- TiVSe₂I₂ [No. 44]: r²SCAN with spin–orbit coupling spin-only saturation magnetization μ₀M_s 0.22 T
- Y₂Ni₇ [No. 166]: r²SCAN with spin–orbit coupling spin-only saturation magnetization μ₀M_s 0.16 T [observed: saturation moment per atom 0.06244 μB (3-layer polytype, polycrystal, 5 K, magnetisation to 9 T)]
- MgFe4Pt5 [P4/mmm]: r²SCAN with spin–orbit coupling spin-only saturation magnetization μ₀M_s 1.19 T
- HfFe₆Ga₆ [No. 71]: r²SCAN with spin–orbit coupling spin-only saturation magnetization μ₀M_s 0.90 T
- Co3Ni7 [Amm2]: r²SCAN with spin–orbit coupling spin-only saturation magnetization μ₀M_s 1.18 T
- Nb₄FeRu₅ [No. 12]: r²SCAN with spin–orbit coupling spin-only saturation magnetization μ₀M_s 0.15 T
- TiFeNiIr [Pmmm]: r²SCAN with spin–orbit coupling spin-only saturation magnetization μ₀M_s 0.61 T
- Fe8Ir [I4/mmm]: r²SCAN with spin–orbit coupling spin-only saturation magnetization μ₀M_s 2.41 T
- MnPd₄PtAs [No. 123]: r²SCAN with spin–orbit coupling spin-only saturation magnetization μ₀M_s 0.49 T
- MnNi₂Ga₂ [No. 164]: r²SCAN with spin–orbit coupling spin-only saturation magnetization μ₀M_s 0.68 T